Calculations on LiCrVF6 (space group P-31c) (transition: Curie) with r2SCAN+U fit to orders, Monte Carlo yield a Curie point from a fit to magnetic orderings of 68 K.
Experimentally, BiMnO3 (C2/c) has a Curie temperature of 102 K (monoclinic perovskite). Calculations on BiMnO3 (space group C2/c) with r2SCAN+U fit to orders, Monte Carlo yield a Curie point from a fit to magnetic orderings of 273 K.
Calculations on trigonal Mn2VF6 (space group P312) (transition: Curie) with r2SCAN+U fit to orders, Monte Carlo yield a Curie point from a fit to magnetic orderings of 65 K.
Calculations on MnO2 (space group P2/m) (transition: Curie) with r2SCAN+U fit to orders, Monte Carlo yield a Curie point from a fit to magnetic orderings of 90 K.
Calculations on rhombohedral MgMnO3 (space group R3c) (transition: Curie) with r2SCAN+U fit to orders, Monte Carlo yield a Curie point from a fit to magnetic orderings of 103 K.
Measurements on CdVO3 (Pnma) find a Curie temperature of 24 K. With r2SCAN fit to orders, Monte Carlo, we obtain for orthorhombic CdVO3 (space group Pnma) (transition: Curie) a Curie point from a fit to magnetic orderings of 47 K.
With r2SCAN+rVV10 fit to orders, Monte Carlo, we obtain for trigonal Ni3Si2O5(OH)4 (space group P31m) (transition: Curie) a Curie point from a fit to magnetic orderings of 12 K.
Calculations on KCrTe2 (space group Fd-3m) (transition: Curie) with r2SCAN fit to orders, Monte Carlo yield a Curie point from a fit to magnetic orderings of 378 K.
With r2SCAN+U+rVV10 fit to orders, Monte Carlo, we obtain for V3TeBr7 (space group P1) a Curie point from a fit to magnetic orderings of 32 K.
With r2SCAN+U fit to orders, Monte Carlo, we obtain for RbPdCrF6 (space group F-43m) a Curie point from a fit to magnetic orderings of 154 K.